## orthorhombic inverse perovskite Ca3GeO [Pnma], hole-type charge carriers
HSE06 + SOC results
(S²σ/τ)_max at T = 600 K: 21 ×10¹⁰ W/(m K² s)
(S²σ/τ)_max at T = 900 K: 40 ×10¹⁰ W/(m K² s)

## RuGa3 [P42/mnm]
r2SCAN + SOC results
remark: The undoped crystal's own electrons and holes change the coefficient by 10 μV/K or more up to 10¹⁸ per cm³ at 600 K and up to 10¹⁹ at 900 K, and the second set's often at heavier doping and lower temperature too. Those values hang on the gap, and on giving electrons and holes the same relaxation time. HSE06 gives these bands a gap of 0.80 eV
intrinsic conductivity per unit relaxation time (σ/τ) at T = 300 K: 4.2e-05 ×10¹⁸ per Ω m s
intrinsic conductivity per unit relaxation time (σ/τ) at T = 600 K: 0.035 ×10¹⁸ per Ω m s
intrinsic conductivity per unit relaxation time (σ/τ) at T = 900 K: 0.43 ×10¹⁸ per Ω m s

## Ba3Ge2Si [Pnma]
HSE06 hybrid DFT results
calculated VBM–CBM gap: 0.00 eV

## KSr2SbCl8 [P2/m]
r2SCAN+rVV10 results
shortest Sb–Cl distance: 2.65 Å
shortest Sr–Cl distance: 2.82 Å
shortest K–Cl distance: 2.95 Å

## ordered NbW0.8Mo0.2 [P4/mmm]
N12 results
E_form: -0.05 eV/atom

## colquiriite-type LiCaNiF6
r2SCAN+U results
percent change in lattice parameter a per 1% change in volume: 0.32
percent expansion of the c axis for 1% volume expansion: 0.35

## Ca-Au-Ga compound CaAu8Ga4 [I4/mmm]
r2SCAN meta-GGA results
average Bader volume per Ca atom: 13.2 Å³
average Bader volume per Au atom: 21.3 Å³
average Bader volume per Ga atom: 12.6 Å³

## IrSb [P63/mmc], (20-21) surface
r2SCAN meta-GGA results
surface energy γ: 1.04 J/m²

## W5Mo4Re3C12 [Amm2], gap: HSE06, wavelength: 365, period: 100, width: 30, height: 135
r2SCAN, with independent particles results
refractive index n of the film at 365 nm: 4.02
film k at 365 nm: 2.47

## AuCN [P6mm]
r2SCAN+rVV10 results
vibrational Helmholtz free energy at 50 K: 89 meV per atom
vibrational Helmholtz free energy at 100 K: 84 meV per atom
vibrational Helmholtz free energy at 200 K: 68 meV per atom
vibrational Helmholtz free energy at 298 K: 43 meV per atom
vibrational Helmholtz free energy at 600 K: -68 meV per atom
vibrational Helmholtz free energy at 1000 K: -266 meV per atom

## GeH3Cl [Cmc21], at 1 GPa
HLE17 results
remark: doubtful
orientationally averaged effective hole mass (harmonic average): 1.696 m_e

## Ta-Mn-Ni-Rh compound TaMnNi5Rh [Pmmm], +0.8% uniaxial strain along [010]
DFT (PBEsol) results
reflectance (589 nm): 64.42 %
refractive index at a wavelength of 589 nm: 4.300
589 nm extinction coefficient: 4.500
refractive index at a wavelength of 193 nm: 1.061
193 nm extinction coefficient: 2.163

## strontium iridium oxide SrIrO3 [C2/c]
r2SCAN meta-GGA results
interband contribution to ε_2 at 0.5 eV: 22
interband contribution to ε_2 at 0.75 eV: 5.4
interband contribution to ε_2 at 1 eV: 1.9
interband contribution to ε_2 at 1.25 eV: 1.1
interband contribution to ε_2 at 1.5 eV: 3.3
interband contribution to ε_2 at 2 eV: 8.7

## amorphous SiO2/HfO2 interface modified by an oxide layer of 50 at.% Ba and 50 at.% Sn on a cation basis
r2SCAN meta-GGA results
remark: a learned potential made the glass
threshold voltage shift: -0.791 V
change in thickness on adding the layer: 2.94 Å
energy relative to the crystalline oxide, normalised per cation: -0.550 eV

## W0.5Mo0.5S2 [P63/mmc], random alloy
HSE06 hybrid DFT results
calculated electronic band gap E_g with SOC included: 1.51 eV
lowest direct bandgap E_g^dir at the computed k-points: 2.23 eV
calculated band gap bowing parameter: 0.04 eV
experiment: undoped W0.5Mo0.5S2 (alloy, P63/mmc): band gap = 1.4 eV (photoluminescence at ambient conditions)

## ZnGe2F6 [C2/c]
r2SCAN+rVV10 shifted to the HSE06 gap results
photon energy at which the direct absorption coefficient reaches 1 μm⁻¹: 5.87 eV
calculated absorption threshold measured from the band-gap energy: 0.37 eV
photon energy at which the direct absorption coefficient reaches 10 μm⁻¹: 5.97 eV
coefficient of direct absorption for 589 nm light: 0.00 per μm
ideal solar conversion efficiency of a 0.5 micron thick PV cell without phonon-assisted absorption: 0.0 %

## strontium aluminum tin silicide Sr3Al2SnSi [Imm2]
r2SCAN meta-GGA results
elastic constant C11: 106 GPa
elastic constant C12: 17.3 GPa
elastic constant C13: 21.9 GPa
elastic constant C22: 71.3 GPa
elastic constant C23: 20.8 GPa
elastic constant C33: 88.7 GPa

## bct In(101) grown on cubic YPd3(110), fit 3
r2SCAN+rVV10 results
interfacial work of separation: 2.88 J/m²
shortest film–substrate distance: 2.65 Å
work function difference (film minus the substrate): -0.490 eV

## Ca2Sb2S5 [P21/c], electrons
HSE06 + SOC results
Seebeck coefficient S at T = 600 K and doping concentration 1e+18 cm⁻³: -600 μV K⁻¹
Seebeck coefficient S at T = 600 K and doping concentration 1e+19 cm⁻³: -402 μV K⁻¹
Seebeck coefficient S at T = 600 K and doping concentration 1e+20 cm⁻³: -202 μV K⁻¹
Seebeck coefficient S at T = 600 K and doping concentration 1e+21 cm⁻³: -27 μV K⁻¹

## HgCd5Se3Te3 [Pm]
r2SCAN-L results
calculated smallest valence-to-conduction band gap at the same k-point: 0.240 eV

## HfTiNbN3 [P3m1]
r2SCAN meta-GGA results
E_form: -1.65 eV/atom

## Ti-V-Al compound TiVAl2 [I4/mmm]
r2SCAN meta-GGA results
relative change in magnetic moment per unit volumetric strain, (dM/M)/(dV/V): 3.27
bulk modulus −V(∂P/∂V): 115 GPa

## Sm2OSeF2 [P6_3/m]
r2SCAN meta-GGA results
remark: without LO-TO splitting
ω_max(Γ): 532 1/cm

## titanium tin sulfide TiSnS3 [Pnma]
r2SCAN+rVV10 results
rms displacement of Ti along the a axis at 298 K: 0.131 Å
b-axis RMS displacement of Ti at 298 K: 0.121 Å
r.m.s. amplitude of thermal vibration of Ti along the c-axis at T = 298 K: 0.109 Å
rms displacement of Sn along the a axis at 298 K: 0.144 Å
b-axis RMS displacement of Sn at 298 K: 0.118 Å
r.m.s. amplitude of thermal vibration of Sn along the c-axis at T = 298 K: 0.204 Å

## La5Si3N9 (111) surface [Cmce], outermost layer N, subsurface N (out of SiN), Si, a half-occupied layer of N, Si (out of SiN), LaN, N, N and La
r2SCAN meta-GGA results
outward displacement of the outermost N atoms relative to the slab centre: 0.14 Å

## monolayer ZrSe3 on Nb2CS2
r2SCAN+rVV10 results
unrelaxed work of adhesion: 0.330 J/m²
interfacial spacing: 3.32 Å
work function Φ of the contact: 5.61 eV
shift of the vacuum level caused by the 2D overlayer: -0.199 eV

## lead oxide PbO [Pnma]
r2SCAN+rVV10 results
calculated energy band gap of an isolated layer: 2.89 eV
calculated minimum direct band gap of the monolayer: 2.96 eV
calculated SOC-included band gap E_g of the monolayer: 2.74 eV

## Mn-Ni-Pd compound MnNi2Pd6 [C2/m]
r2SCAN meta-GGA results
electronic DOS at the Fermi energy: 0.55 per eV per atom

## Cu-Ag compound Cu2Ag [I4/mmm], on the lattice of Pd2Ag
EAM (force field) results
Hill-averaged shear modulus G_H: 22.73 GPa
isotropic Young's modulus in the Voigt–Reuss–Hill (VRH) scheme: 62.69 GPa
C11: 135.6 GPa
C12: 50.13 GPa
C13: 74.28 GPa
C33: 107.8 GPa

## nickel iridium oxide NiIrO4 [Cmmm]
r2SCAN+U results
B_0: 191 GPa

## strontium palladium tin arsenide Sr2Pd4Sn3As [P-4m2], 119Sn Mössbauer spectrum
r2SCAN meta-GGA results
mean IS (vs. CaSnO3 or SnO2): 1.93 mm/s

## VP4O12 [Pbcn]
r2SCAN+U results
saturation magnetisation μ_0M_s: 0.050 T